With PBEsol, we obtain for CaC2-I (I4/mmm) (pressurized to 20 GPa) a second-order elastic constant C11 of 202.7 GPa, a second-order elastic constant C12 of 126.1 GPa, a second-order elastic constant C13 of 27.48 GPa, a second-order elastic constant C33 of 476.2 GPa and a second-order elastic constant C44 of -6.09 GPa.

Calculations on TiNbC (P3m1) with PBEsol (remark: doubtful: the cell is unstable against strain in DFT) yield a second-order elastic constant C11 of 399.6 GPa, a second-order elastic constant C12 of 99.08 GPa, a second-order elastic constant C13 of 85.25 GPa, a second-order elastic constant C33 of 341.6 GPa and a second-order elastic constant C44 of -37.32 GPa.

With PBEsol, we obtain for CdPbSe2 (P-4m2) (remark: doubtful: the cell is unstable against strain in DFT) a second-order elastic constant C11 of 51.38 GPa, a second-order elastic constant C12 of 31.35 GPa, a second-order elastic constant C13 of 39.73 GPa, a second-order elastic constant C33 of 53.52 GPa and a second-order elastic constant C44 of -16.59 GPa.

With PET-OMat-S (machine-learned potential), we obtain for NiFe (Pm-3m) (remark: doubtful: the cell is unstable against strain in DFT) a second-order elastic constant C11 of 22.06 GPa, a second-order elastic constant C12 of 187.3 GPa and a second-order elastic constant C44 of 94.73 GPa.

With CHGNet 0.3.0 (machine-learned potential), we obtain for PbLaV2O5 (P4/mmm) a second-order elastic constant C11 of 139.2 GPa, a second-order elastic constant C12 of 130.0 GPa, a second-order elastic constant C13 of 80.65 GPa, a second-order elastic constant C33 of 130.3 GPa and a second-order elastic constant C44 of -13.29 GPa.

Calculations on Bi2O2Se (R-3m) with PBE+D3 yield a second-order elastic constant C11 of 123.9 GPa, a second-order elastic constant C12 of 53.19 GPa, a second-order elastic constant C13 of 17.19 GPa, a second-order elastic constant C33 of 38.24 GPa and a second-order elastic constant C44 of -6.33 GPa.

With SevenNet-l3i5 (machine-learned potential), we obtain for Ni7Ru (Im-3m) a second-order elastic constant C11 of 192.4 GPa, a second-order elastic constant C12 of 233.3 GPa and a second-order elastic constant C44 of 144.2 GPa.

Calculations on RuNbN (P4/nmm) with PBEsol (remark: doubtful: the cell is unstable against strain in DFT) yield a second-order elastic constant C11 of 169.7 GPa, a second-order elastic constant C12 of 432.8 GPa, a second-order elastic constant C13 of 184.9 GPa, a second-order elastic constant C33 of 300.1 GPa and a second-order elastic constant C44 of 86.31 GPa.

With PBEsol, we obtain for BaZnSbF (P4/nmm) (remark: doubtful: the cell is unstable against strain in DFT) a second-order elastic constant C11 of 92.63 GPa, a second-order elastic constant C12 of 31.47 GPa, a second-order elastic constant C13 of 35.89 GPa, a second-order elastic constant C33 of 53.08 GPa and a second-order elastic constant C44 of -6.49 GPa.

With PET-OMat-S (machine-learned potential), we obtain for IrPtSi2 (P4/mmm) a second-order elastic constant C11 of 225.3 GPa, a second-order elastic constant C12 of 191.5 GPa, a second-order elastic constant C13 of 171.0 GPa, a second-order elastic constant C33 of 249.3 GPa and a second-order elastic constant C44 of -14.46 GPa.

Calculations on TiSiC (I-4m2) with PET-OMAD-S (machine-learned potential) yield a second-order elastic constant C11 of 253.2 GPa, a second-order elastic constant C12 of 114.3 GPa, a second-order elastic constant C13 of 75.88 GPa, a second-order elastic constant C33 of 424.5 GPa and a second-order elastic constant C44 of -5886 GPa.

With PET-OMAD-S (machine-learned potential), we obtain for YPt2Sn (Fm-3m) a second-order elastic constant C11 of 143.7 GPa, a second-order elastic constant C12 of 124.4 GPa and a second-order elastic constant C44 of -25.35 GPa.

Calculations on NaCl with LAK yield a second-order elastic constant C11 of 63.40 GPa. Experiment gives NaCl (Fm-3m) a C11 of 49 GPa (NaCl structure, 298 K, adiabatic).

With PBEsol, we obtain for TiRh2In (Fm-3m) (remark: doubtful: the cell is unstable against strain in DFT) a second-order elastic constant C11 of 147.2 GPa, a second-order elastic constant C12 of 224.3 GPa and a second-order elastic constant C44 of 70.89 GPa.

With PET-MAD-S 1.6 (machine-learned potential), we obtain for LiGa2Ge (Fm-3m) (remark: doubtful: the cell is unstable against strain in DFT) a second-order elastic constant C11 of 29.17 GPa, a second-order elastic constant C12 of 52.59 GPa and a second-order elastic constant C44 of 11.70 GPa.

With PBEsol, we obtain for TiCoIr2 (P4mm) (remark: doubtful: the cell is unstable against strain in DFT) a second-order elastic constant C11 of 122.5 GPa, a second-order elastic constant C12 of 426.9 GPa, a second-order elastic constant C13 of 208.3 GPa, a second-order elastic constant C33 of 401.9 GPa and a second-order elastic constant C44 of 98.53 GPa.

With SevenNet-0 (machine-learned potential), we obtain for CsCl-type AuZn a second-order elastic constant C11 of 106.5 GPa, a second-order elastic constant C12 of 112.1 GPa and a second-order elastic constant C44 of 5.67 GPa. In the lab, it shows a C11 of 141.8 GPa (single crystal, ultrasonic pulse echo), a C12 of 133.9 GPa (single crystal, experiment) and a C44 of 66.6 GPa (single crystal, 0 K, resonant ultrasound spectroscopy).

With EAM (force field), we obtain for fluorite-type PtAl2 a second-order elastic constant C11 of 132.5 GPa, a second-order elastic constant C12 of 112.3 GPa and a second-order elastic constant C44 of -22.01 GPa.

Calculations on RbNaSe (F-43m) with r2SCAN yield a second-order elastic constant C11 of 32.67 GPa, a second-order elastic constant C12 of 11.61 GPa and a second-order elastic constant C44 of -1.61 GPa.

With MACE-MPA-0 (machine-learned potential), we obtain for ZrSiC2 (R3m) a second-order elastic constant C11 of 110.8 GPa, a second-order elastic constant C12 of 184.2 GPa, a second-order elastic constant C13 of 93.35 GPa, a second-order elastic constant C33 of 238.2 GPa and a second-order elastic constant C44 of -4.15 GPa.

With PET-OMat-S (machine-learned potential), we obtain for AuZnAs (F-43m) (remark: doubtful: the cell is unstable against strain in DFT) a second-order elastic constant C11 of 61.80 GPa, a second-order elastic constant C12 of 82.82 GPa and a second-order elastic constant C44 of -516.0 GPa.

With MACE-MPA-0 (machine-learned potential), we obtain for ZrGeC2 (R3m) a second-order elastic constant C11 of 5.74 GPa, a second-order elastic constant C12 of 239.0 GPa, a second-order elastic constant C13 of 86.61 GPa, a second-order elastic constant C33 of 186.5 GPa and a second-order elastic constant C44 of -279.1 GPa.

Calculations on NaZnN (F-43m) with PBEsol (remark: doubtful: the cell is unstable against strain in DFT) yield a second-order elastic constant C11 of 226.8 GPa, a second-order elastic constant C12 of 24.56 GPa and a second-order elastic constant C44 of -28.45 GPa.

Calculations on Ti2TaAl5 (P4/mmm) with EAM (force field) yield a second-order elastic constant C11 of 100.9 GPa, a second-order elastic constant C12 of 110.5 GPa, a second-order elastic constant C13 of 69.56 GPa, a second-order elastic constant C33 of 74.41 GPa and a second-order elastic constant C44 of 27.17 GPa.